DFT results

Crystal; Symmetry; Case; Theory; Result; expt.
GeSiO4; I-4; -; PET-OMAD-S (machine-learned potential); "frequency of the lowest Γ-point optical mode (negative values denote imaginary frequencies) 156.6 cm^-1; mean linear expansion coefficient α at 300 K 12.52 ppm/°C; Grüneisen parameter at 300 K 0.531; heat capacity C_p at 300 K 99.06 J/(mol K); S_298.15 101.28 J/(mol K)"; -
pyrite-type platinum dioxide (PtO2); -; -; a learned potential, harmonic, at constant volume, on a structure that the potential relaxed and DFT didn't; constant-volume heat capacity C_V at 298 K (MLIP, harmonic approximation) 51.3 J/(mol K); -
Nb3AsTe3; P63/m; -; a learned potential, quasi-harmonic to first order, at constant pressure, on a structure that the potential relaxed and DFT didn't; heat capacity at constant pressure at 300 K by a learned potential 166.6 J/(mol K); -
palladium (Pd); -; at a pressure of 8 GPa; GGA-PBEsol; "mean linear expansion coefficient α at 300 K 8.464 ppm/°C; Grüneisen parameter at 300 K 2.127; heat capacity C_p at 300 K 25.25 J/(mol K); S_298.15 34.15 J/(mol K)"; "Pd (Fm-3m) at ambient pressure: linear thermal expansion coefficient 11.1 10⁻⁶/K (mean coefficient), heat capacity 26 J/(mol K) (300 K), standard entropy 37.6 J/(mol K) (298.15 K, evaluated compilation); Pd (fcc, Fm-3m) at ambient pressure: Grüneisen parameter 2.18"
ordered In0.75Al0.25Sb; P-4m2, #115; -; GGA-PBEsol; "frequency of the lowest Γ-point optical mode (negative values denote imaginary frequencies) 38.37 cm^-1; mean linear expansion coefficient α at 300 K 4.871 ppm/°C; Grüneisen parameter at 300 K 0.555; heat capacity C_p at 300 K 47.86 J/(mol K); S_298.15 83.20 J/(mol K)"; -
calcium selenide (CaSe); P63/mmc, #194; -; PET-OMAD-S (machine-learned potential); S_298.15 72.76 J/(mol K); CaSe (Fm-3m): standard entropy 67 J/(mol K) (single crystal, 298 K)
Ti3CdC; Pm-3m, #221; -; PET-OMAD-S (machine-learned potential); "frequency of the lowest Γ-point optical mode (negative values denote imaginary frequencies) 159.2 cm^-1; mean linear expansion coefficient α at 300 K 7.315 ppm/°C; Grüneisen parameter at 300 K 1.364; heat capacity C_p at 300 K 105.55 J/(mol K); S_298.15 121.30 J/(mol K)"; -
GaAlSnSb2; Pnma, #62; temperature: 300; PET-MAD, anharmonic (SCPH), at 300 K, on a structure that the potential relaxed and DFT didn't; "equilibrium volume at 300 K (SCPH, MLIP) 30.60 Å3/atom; SCPH vibrational entropy S_vib at 300 K (MLIP) 186.5 J/(mol K)"; -
indium phosphide (InP); -; -; GGA-PBEsol; "mean linear expansion coefficient α at 300 K 4.497 ppm/°C; Grüneisen parameter at 300 K 0.609; heat capacity C_p at 300 K 45.32 J/(mol K); S_298.15 64.54 J/(mol K)"; linear thermal expansion coefficient 4.5 10⁻⁶/K (zincblende, 298 K), Grüneisen parameter 0.6 (high-temperature value, thermal expansion), heat capacity 45.4 J/(mol K) (cubic, 300 K), standard entropy 59.8 J/(mol K) (298.15 K, evaluated compilation)
rock-salt strontium sulfide (SrS); Fm-3m, #225; at a pressure of 2 GPa; PET-OMAD-S (machine-learned potential); "mean linear expansion coefficient α at 300 K 11.76 ppm/°C; Grüneisen parameter at 300 K 1.403; heat capacity C_p at 300 K 47.76 J/(mol K); S_298.15 66.60 J/(mol K)"; "SrS (Fm-3m) at ambient pressure: heat capacity 48.7 J/(mol K) (298.15 K, evaluated compilation), standard entropy 68.2 J/(mol K) (298.15 K, evaluated compilation); SrS (rock salt, Fm-3m) at ambient pressure: linear thermal expansion coefficient 14 10⁻⁶/K (298 K)"
B2AlN3; P3m1, #156; -; PET-OMAD-S (machine-learned potential); "frequency of the lowest Γ-point optical mode (negative values denote imaginary frequencies) 232.4 cm^-1; mean linear expansion coefficient α at 300 K 2.794 ppm/°C; linear thermal expansion coefficient perpendicular to the c axis at 300 K 3.497 ppm/°C; linear thermal expansion coefficient parallel to the c axis at 300 K 1.388 ppm/°C; Grüneisen parameter at 300 K 0.900; heat capacity C_p at 300 K 70.02 J/(mol K)"; -
P4O7S; Pmc21, #26; -; a learned potential, harmonic, at constant volume, on a structure that the potential relaxed and DFT didn't; constant-volume heat capacity C_V at 298 K (MLIP, harmonic approximation) 191 J/(mol K); -
rock-salt LaP; Fm-3m; at 2 GPa; GGA-PBEsol; "mean linear expansion coefficient α at 300 K 7.767 ppm/°C; Grüneisen parameter at 300 K 1.329; heat capacity C_p at 300 K 47.52 J/(mol K); S_298.15 65.60 J/(mol K)"; LaP (Fm-3m) at ambient pressure: heat capacity 44.36 J/(mol K) (single crystal, 300 K, relaxation calorimetry)
alpha-gallium fluoride (GaF3); -; -; GGA-PBEsol; "average ε_∞ 2.343; mean linear expansion coefficient α at 300 K 19.59 ppm/°C; linear thermal expansion coefficient perpendicular to the c axis at 300 K 28.37 ppm/°C; linear thermal expansion coefficient parallel to the c axis at 300 K 2.021 ppm/°C; Grüneisen parameter at 300 K 0.684; heat capacity C_p at 300 K 83.08 J/(mol K)"; heat capacity 89 J/(mol K) (298.15 K)
antifluorite beryllium carbide (Be2C); -; -; r²SCAN+rVV10, harmonic, at constant volume; harmonic vibrational heat capacity at 298 K calculated with r2SCAN 37.5 J/(mol K); heat capacity 41.97 J/(mol K) (CaF2 type)
ScNiAl5; P4/mmm, #123; -; PBEsol, harmonic, at constant volume; vibrational heat capacity at 298 K from PBEsol harmonic phonon calculations 154.0 J/(mol K); -